compound, symmetry, system, theory, atomic volume [A^3/atom], experimental value
cubic F₂Ti, Fm3̄m, -, MACE-MPA-0 (machine-learned potential), 11.7, volume 11.42 Å³/atom (diffraction)
rhombohedral N₃TaTh, R3̄c, -, r2SCAN meta-GGA, 13.1, -
beta-BaCu₂S₂, -, +1.5% biaxial strain in the (001) plane, DFT (PBE), 19.7, unstrained BaCu2S2 (Pnma): volume 19.51 Å³/atom (diffraction)
rocksalt AsSc, -, at 4 GPa, r2SCAN meta-GGA, 19.7, AsSc (Fm-3m) at ambient pressure: volume 20.39 Å³/atom (diffraction)
rhombohedral Co₃CrNaS₅, R3̄m, -, r2SCAN meta-GGA, 18.0, -
monoclinic Ca₂GaO₆Sb, P2₁/c, -, r2SCAN meta-GGA, 11.4, -
tetragonal AlHoOSi, P4/nmm, -, DFT (PBEsol), 16.8, -
trigonal CoFe₃O₇Rb, P3, -, r²SCAN+U, 13.2, -
trigonal AlGa₃N₄, P3m1, +1.6% uniaxial strain along [0001], DFT (PBEsol), 11.3, -
rhombohedral AcO₃Tc, R3̄c, -, r2SCAN meta-GGA, 13.2, -
cubic AuLi₂Sn, F4̄3m, -, TPSS, 17.2, volume 16.68 Å³/atom (diffraction)
tetragonal BaNiSn₃, I4mm, -, r2SCAN meta-GGA, 25.6, -
hexagonal KPZn, P6₃/mmc, -, LAK, 24.6, volume 24.48 Å³/atom (diffraction)
hcp Mg, P6₃/mmc, -, PW91, 22.9, volume 23.24 Å³/atom (diffraction)
cubic H₃INa₄, Pm3̄m, -, DFT (PBE), 23.1, -
cubic Rb, Im3̄m, +1.6% biaxial strain in the (111) plane, vdW-DF-cx, 73.7, "unstrained Rb (Im-3m): volume 88.70 Å³/atom (90 K, diffraction)"
trigonal Co₂RuSi₆, P3̄m1, +1% biaxial strain in the (11-20) plane, r2SCAN meta-GGA, 13.4, -
tetragonal Al₅RhTa₂, P4/mmm, -, PET-OMat-S (machine-learned potential), 16.0, -
trigonal S₆TaTi₂, P3̄1m, -, r²SCAN+rVV10, 19.4, -
tetragonal Al₃Cu, I4/mmm, -, MACE-MPA-0 (machine-learned potential), 15.1, -
Ac2Th2O6Te, I4/mmm, -, r2SCAN meta-GGA, 18.9, -
cubic CsCu₂Sb, Fd3̄m, -, HSEsol, 42.7, -
AgBeAlO3, R3m, -, r2SCAN meta-GGA, 9.6, -
trigonal AlGaN₂, P3m1, -2.4% biaxial strain in the (0001) plane, DFT (PBEsol), 10.6, -